First-principles data

With r²SCAN, we obtain for skutterudite RhAs$_3$ an energy of formation of -0.50 eV per atom. With r²SCAN, we obtain for tetragonal Hf-Pd-Al compound Hf$_2$PdAl$_2$ [P4/mbm] an energy of formation of -0.61 eV per atom. With r²SCAN, we obtain for orthorhombic V-Mo-Cr compound V$_3$Mo$_2$Cr [Cmmm] an energy of formation of -0.03 eV per atom. Calculations on orthorhombic Cd$_7$S$_4$Te$_2$Se [Imm2] with r²SCAN yield an energy of formation of -0.72 eV per atom. With r²SCAN, we obtain for monoclinic Lu$_2$Fe$_4$GeSiC$_2$ [Cm] an energy of formation of -0.06 eV per atom. With PET-OMAD-S (machine-learned potential), we obtain for MgZrPd2 [P63/mmc] an energy of formation of -0.67 eV per atom. Calculations on K2Hg(CN)4 [Fd-3m] with LAK yield an energy of formation of 0.02 eV per atom. In experiments on it, the formation enthalpy is -32.2 kJ/mol. With r²SCAN, we obtain for Nb2WMo2 [Cmcm] an energy of formation of -0.10 eV per atom. Calculations on hexagonal LiAcSi (lithium actinium silicide) [P6$_3$/mmc] with r²SCAN yield an energy of formation of -0.56 eV per atom. With PET-OMat-S (machine-learned potential), we obtain for tetragonal Au$_3$InSb$_2$ (gold indium antimonide) [I4/mmm] an energy of formation of -0.10 eV per atom. Calculations on tetragonal MgK$_2$SiSe$_4$ [I$\bar{4}$2m] with r²SCAN yield an energy of formation of -1.05 eV per atom. Calculations on cubic KBaLaWO$_6$ [F$\bar{4}$3m] with HSE06 yield an energy of formation of -2.70 eV per atom. Calculations on tetragonal ZrCuGe (zirconium copper germanide) [I4/mmm] with r²SCAN yield an energy of formation of -0.64 eV per atom. Calculations on rhombohedral Ho-Fe-Al compound Ho$_2$FeAl$_3$ [R$\bar{3}$m] with r2SCAN+rVV10 yield an energy of formation of -0.45 eV per atom. Calculations on hexagonal Rh$_3$BSb [P6$_3$/m] with r²SCAN yield an energy of formation of -0.40 eV per atom. Calculations on monoclinic Nb$_3$Mo$_2$C (niobium molybdenum carbide) [C2/m] with r²SCAN yield an energy of formation of -0.31 eV per atom. Calculations on BaCu3Sn4O12 [Im-3] with r2SCAN+U yield an energy of formation of -1.73 eV per atom. With PBEsol, we obtain for tetragonal YRhCoP$_2$ (yttrium rhodium cobalt phosphide) [I$\bar{4}$m2] (remark: not the ground state) an energy of formation of -1.12 eV per atom. Calculations on scheelite-type CaMoO4 [I41/a] with r2SCAN+D3 yield an energy of formation of -2.77 eV per atom. Experimentally, it has a formation enthalpy of -1546 kJ/mol (298 K, Kubaschewski's thermochemical tables). Calculations on tetragonal La-Cu-Zn compound La$_5$CuZn$_4$ [P4/mmm] with r²SCAN yield an energy of formation of -0.28 eV per atom. With r²SCAN, we obtain for LuMg2MnH8 [P-3m1] an energy of formation of -0.37 eV per atom. Calculations on orthorhombic B$_3$P$_2$As [Pmm2] with PBEsol yield an energy of formation of -0.29 eV per atom. With AM05, we obtain for tetragonal VMoTaO$_6$ (vanadium molybdenum tantalum oxide) [P4$_2$nm] (remark: not the ground state; doubtful: it includes the strain energy of another functional's geometry) an energy of formation of -2.35 eV per atom. Calculations on GeZr2C2Sn [I-4m2] with PET-OMat-S (machine-learned potential) yield an energy of formation of 0.30 eV per atom. Calculations on orthorhombic Pt-Al compound Pt$_5$Al$_3$ [Cmmm] with TM (remark: doubtful: it includes the strain energy of another functional's geometry) yield an energy of formation of -0.87 eV per atom. In the lab, Pt5Al3 (Pbam) shows a formation enthalpy of -704 kJ/mol, or -0.9121 eV/atom (quoted from the de Boer and Pretorius compilations). Calculations on triclinic In$_{17}$Al$_6$SbO$_{36}$ [P1] with r²SCAN yield an energy of formation of -2.15 eV per atom. With r2SCAN+U, we obtain for monoclinic Sr$_2$MgPuO$_6$ (strontium magnesium plutonium oxide) [P2$_1$/c] an energy of formation of -3.05 eV per atom. Calculations on SrZn2AlGe [I4mm] with r²SCAN yield an energy of formation of -0.38 eV per atom. With PBEsol, we obtain for Ca2MgTeO6 [P21/c] an energy of formation of -2.40 eV per atom. With r2SCAN+U, we obtain for tetragonal Na$_6$CuF$_8$ (sodium copper fluoride) [I4/mmm] an energy of formation of -2.75 eV per atom. Calculations on monoclinic K$_3$Pr$_2$HoO$_6$ (potassium praseodymium holmium oxide) [C2/m] with r²SCAN yield an energy of formation of -2.87 eV per atom. With r²SCAN, we obtain for Fe2MnSi [Fm-3m] an energy of formation of -0.18 eV per atom.